We ran PBEsol on the (1 0 0) surface plane of Cd₂KF₅ in Immm (7.0 Å thick layer) and found that its calculated minimum vertical band gap is 3.423 eV. We ran LAK on Sn₅SrTe₆ in C2/m and found that its calculated minimum vertical band gap is 0.574 eV. We ran r2SCAN+SOC on inverse perovskite SnCa₃O (-3% uniaxial deformation along [111]) (remark: doubtful: the gap is so narrow that the bands may be crossed or inverted) and found that its calculated minimum vertical band gap is 0.022 eV. When Bi₂BaO₄ in C2/m is calculated with HSE06+D3(BJ), the calculated minimum vertical band gap is 3.705 eV. When InBP₂ in R3m is calculated with HSE12s, the calculated minimum vertical band gap is 0.850 eV. We ran HSE06 on GeSi5 in Imm2 and found that its calculated minimum vertical band gap is 1.666 eV. When 2H-CuScO₂ is calculated with HSE06, the calculated minimum vertical band gap is 3.741 eV. In the lab, CuScO2 (3-layer polytype, R-3m) shows an optical gap of 3.88 eV (powder, UV-vis absorption spectra). We ran HSE06 on NbBiO₄ in Cmc2₁ ((001) plane strained biaxially by -1%) and found that its calculated minimum vertical band gap is 3.947 eV. Experimentally, unstrained NbBiO4 (P-1) has a band gap of 3.36 eV (powder, diffuse reflectance). We ran PBEsol on ordered MgS₀.₂Se₀.₈ in Immm (P = 6 GPa) and found that its calculated minimum vertical band gap is 1.909 eV. We ran r2SCAN0 on AlNa₃F₆ in I4/mmm and found that its calculated minimum vertical band gap is 8.607 eV. When Ge₃Si₁₁ in R3m is calculated with HSE06, the calculated minimum vertical band gap is 1.897 eV and the hole effective mass (harmonic mean over directions) is 0.198 m_e. When ordered AlSe₀.₂₅S₀.₇₅ in Cm is calculated with HSE06+D3(BJ), the calculated minimum vertical band gap is 2.026 eV.